First-principles data

- C24H16 (P21), pressure: 4 GPa: rVV10 unit-cell parameter a 5.864 angstrom, b 6.543 angstrom, lattice parameter c 16.27 angstrom, crystal density 1.625 g/cm3, mean distance to the closest neighbouring atom 1.149 angstrom, shortest H–neighbor distance in the first coordination shell 1.083 angstrom; vs lab value: C24H16 (P21): a = 6.157, b = 7.252, c = 16.757 Å (single crystal, single-crystal X-ray diffraction, on the paper's own axes)
- Ba2ZnAsBi (P21/m): HSE06 unit-cell parameter a 8.002 angstrom, b 4.706 angstrom, lattice parameter c 10.11 angstrom, crystal density 5.681 g/cm3, mean distance to the closest neighbouring atom 2.781 angstrom, lattice angle β of the conventional cell 106.7 degrees
- InGaAl4As6 (P3m1), Se substitutional on As (Se_{As}) (site 1 of 6), 1 out of 24: r2SCAN unit-cell parameter a 4.062 angstrom, lattice parameter c 20.04 angstrom, doped-site bond distance d_avg, averaged over the 4 nearest neighbours 2.585 angstrom, atomic volume change ΔΩ/Ω0 0.510 %
- Co2PtCu8 (C2/m): r2SCAN unit-cell parameter a 13.11 angstrom, b 3.709 angstrom, lattice parameter c 5.522 angstrom, crystal density 10.41 g/cm3, mean distance to the closest neighbouring atom 2.486 angstrom, lattice angle β of the conventional cell 102.5 degrees
- Sr6NbO8 (I4/mmm): r2SCAN unit-cell parameter a 7.151 angstrom, lattice parameter c 10.10 angstrom
- V3Mo5 (P4/mmm), pressure: 12 GPa: r2SCAN unit-cell parameter a 3.037 angstrom, lattice parameter c 12.14 angstrom, crystal density 9.378 g/cm3, mean distance to the closest neighbouring atom 2.623 angstrom, shortest Mo–neighbor distance in the first coordination shell 2.615 angstrom, longest Mo bond length in the first coordination shell 2.649 angstrom
- In4Al3Sb7 (Imm2), Hg substitutional on In (Hg_{In}) (site 2 of 2), 1 out of 8: r2SCAN unit-cell parameter a 4.488 angstrom, b 31.66 angstrom, lattice parameter c 6.396 angstrom, doped-site bond distance d_avg, averaged over the 4 nearest neighbours 2.791 angstrom, atomic volume change ΔΩ/Ω0 -0.327 %
- Li2TeI6 (P-31m): HSE06+D3 unit-cell parameter a 7.282 angstrom, lattice parameter c 7.088 angstrom, crystal density 4.605 g/cm3, mean distance to the closest neighbouring atom 2.941 angstrom, average bond length from I to its 3 closest atoms 2.956 angstrom
- NaGe3P3 (Pmc21): HSEsol unit-cell parameter a 3.596 angstrom, b 8.362 angstrom, lattice parameter c 10.338 angstrom; vs lab value: a = 3.628, b = 8.407, c = 10.332 Å (93 K, diffraction, on the paper's own axes)
- Cu3AgCl4 (I-42m), +0.8% biaxial strain in the (001) plane: HSE06 unit-cell parameter a 5.657 angstrom, lattice parameter c 10.96 angstrom, crystal density 4.170 g/cm3, mean distance to the closest neighbouring atom 2.395 angstrom, shortest Cu–neighbor distance in the first coordination shell 2.360 angstrom, longest Cu bond length in the first coordination shell 2.374 angstrom
- InSbS (C2/m): r2SCAN+D3(BJ) unit-cell parameter a 12.28 angstrom, b 3.985 angstrom, lattice parameter c 7.867 angstrom
- WAl4 (Cm): BLYP unit-cell parameter a 5.341 angstrom, b 18.108 angstrom, lattice parameter c 5.318 angstrom, β 100.34 degrees
- Bi3(TeO6)(BO3) (P63): B3LYP unit-cell parameter a 8.956 angstrom, lattice parameter c 5.947 angstrom; vs lab value: a = 8.751, c = 5.898 Å (293 K, diffraction)
- orthoferrite SmFeO3 (Pnma): B3LYP unit-cell parameter a 5.681 angstrom, b 7.763 angstrom, lattice parameter c 5.422 angstrom; vs lab value: a = 5.402, b = 5.591, c = 7.711 Å (orthorhombic perovskite, 300 K, Pbnm setting, powder XRD, on the paper's own axes)
- PdNi5Te6Se2 (R3m), at 1 GPa: r2SCAN unit-cell parameter a 7.398 angstrom, lattice parameter c 18.54 angstrom, crystal density 7.500 g/cm3, mean distance to the closest neighbouring atom 2.456 angstrom, shortest Pd–neighbor distance in the first coordination shell 2.436 angstrom, longest Pd bond length in the first coordination shell 2.567 angstrom
- Mg2Ni3Si (R-3m), -2% [0001] uniaxial strain: r2SCAN unit-cell parameter a 4.972 angstrom, lattice parameter c 10.74 angstrom, crystal density 5.473 g/cm3, mean distance to the closest neighbouring atom 2.413 angstrom, shortest Ni–neighbor distance in the first coordination shell 2.295 angstrom, longest Ni bond length in the first coordination shell 2.831 angstrom; vs lab value: unstrained Mg2Ni3Si (R-3m): a = 5.004, c = 11.089 Å
- MnAl (Pm-3m), As substitutional on Al (As_{Al}), 1 out of 16: r2SCAN unit-cell parameter a 3.033 angstrom, doped-site bond distance d_avg, averaged over the 8 nearest neighbours 2.607 angstrom, atomic volume change ΔΩ/Ω0 0.214 %
- ordered Ba0.5Sr0.5O2 (Cmmm), biaxial ε∥ = -1%, (100) plane: r2SCAN unit-cell parameter a 5.250 angstrom, b 6.695 angstrom, lattice parameter c 5.169 angstrom, crystal density 5.281 g/cm3, mean distance to the closest neighbouring atom 1.857 angstrom, shortest Sr–neighbor distance in the first coordination shell 2.603 angstrom
- KPb2Cl5 (P21/c): r2SCAN0 (remark: it relaxed far from the starting structure) unit-cell parameter a 8.843 angstrom, b 7.994 angstrom, lattice parameter c 12.541 angstrom, β 90.06 degrees
- ordered Hf1.5Ti0.5CN (P4/mmm): r2SCAN unit-cell parameter a 4.539 angstrom, lattice parameter c 4.498 angstrom
- Zr3Ta2Ge3 (P63/mcm), Mn substitutional on Zr (Mn_{Zr}), 1 out of 12: r2SCAN unit-cell parameter a 7.900 angstrom, lattice parameter c 5.430 angstrom, doped-site bond distance d_avg, averaged over the 15 nearest neighbours 3.160 angstrom, atomic volume change ΔΩ/Ω0 -0.904 %
- ordered GaAs0.5Sb0.5 (P3m1), Al substitutional on Ga (Al_{Ga}) (next to 4 Sb), 1 out of 16: r2SCAN unit-cell parameter a 4.171 angstrom, lattice parameter c 13.74 angstrom, doped-site bond distance d_avg, averaged over the 4 nearest neighbours 2.621 angstrom, atomic volume change ΔΩ/Ω0 0.138 %
- NiCu6 (C2/m), +1.5% [010] uniaxial strain: r2SCAN unit-cell parameter a 8.340 angstrom, b 2.555 angstrom, lattice parameter c 7.453 angstrom, crystal density 9.236 g/cm3, mean distance to the closest neighbouring atom 2.495 angstrom, shortest Ni–neighbor distance in the first coordination shell 2.488 angstrom
- K3B6O10Br (R3m): r2SCAN+D4 unit-cell parameter a 10.095 angstrom, lattice parameter c 8.802 angstrom; vs lab value: a = 10.115, c = 8.859 Å (single crystal)
- Ag5Cu3 (Amm2): r2SCAN unit-cell parameter a 2.865 angstrom, b 5.771 angstrom, lattice parameter c 14.67 angstrom, crystal density 9.994 g/cm3, mean distance to the closest neighbouring atom 2.628 angstrom
- NaCl-type SrO, Rh substitutional on Sr (Rh_{Sr}), 1 out of 27: r2SCAN unit-cell parameter a 5.131 angstrom, doped-site bond distance d_avg, averaged over the 6 nearest neighbours 2.470 angstrom, atomic volume change ΔΩ/Ω0 -1.676 %
- Ga5Al2P4Sb3 (R3m): r2SCAN unit-cell parameter a 4.070 angstrom, lattice parameter c 70.18 angstrom, crystal density 4.411 g/cm3, mean distance to the closest neighbouring atom 2.436 angstrom
- Sr3SiO (Pnma), P substitutional on O (P_{O}), 25% P doping: r2SCAN unit-cell parameter a 7.409 angstrom, b 10.46 angstrom, lattice parameter c 7.254 angstrom, doped-site bond distance d_avg, averaged over the 6 nearest neighbours 2.848 angstrom, atomic volume change ΔΩ/Ω0 9.531 %
- TaN (P-62m), +1% uniaxial strain along [1-100]: r2SCAN unit-cell parameter a 5.244 angstrom, lattice parameter c 2.909 angstrom, crystal density 14.11 g/cm3, mean distance to the closest neighbouring atom 2.086 angstrom, shortest Ta–neighbor distance in the first coordination shell 2.041 angstrom, longest Ta bond length in the first coordination shell 2.174 angstrom; vs lab value: unstrained TaN (hexagonal, P-62m): density = 14.36 g/cm³ (theoretical density); unstrained TaN (ε, hexagonal, P-62m): a = 5.191, c = 2.906 Å
- Rh2NiCuAl4 (Amm2), pressure: 10 GPa: r2SCAN unit-cell parameter a 4.139 angstrom, b 5.650 angstrom, lattice parameter c 8.364 angstrom, crystal density 7.402 g/cm3, mean distance to the closest neighbouring atom 2.489 angstrom
- Hf5Sn4 (P63/mcm), Bi substitutional on Sn (Bi_{Sn}) (8-fold site), 1 out of 16: r2SCAN unit-cell parameter a 8.734 angstrom, lattice parameter c 5.912 angstrom, doped-site bond distance d_avg, averaged over the 8 nearest neighbours 2.929 angstrom, atomic volume change ΔΩ/Ω0 0.579 %
- In4Sb3Se (I-42m), W substituting for Sb (site 2 of 2), 1 in 12: r2SCAN unit-cell parameter a 6.515 angstrom, lattice parameter c 12.92 angstrom, doped-site bond distance d_avg, averaged over the 4 nearest neighbours 2.640 angstrom, atomic volume change ΔΩ/Ω0 -2.306 %